Computed values

| crystal | space group | case | theory | remark | highest phonon wavenumber at q = 0 (without LO–TO splitting) [cm-1] | experimental value |
|---|---|---|---|---|---|---|
| tetragonal LiInO2 | - | - | PBEsol | without LO-TO splitting | 544 | - |
| wurtzite BP | - | - | PBEsol | without LO-TO splitting | 808 | BP (zinc blende, F-43m): highest zone-centre phonon 794 cm⁻¹ (300 K, Raman scattering) |
| tetragonal IrCu | P4/mmm | - | PBE | without LO-TO splitting | 237 | - |
| C | Fd-3m | -1.6% biaxial strain in the (001) plane | PBEsol | without LO-TO splitting | 1346 | unstrained C (diamond, Fd-3m): highest zone-centre phonon 1332 cm⁻¹ (single crystal, Raman) |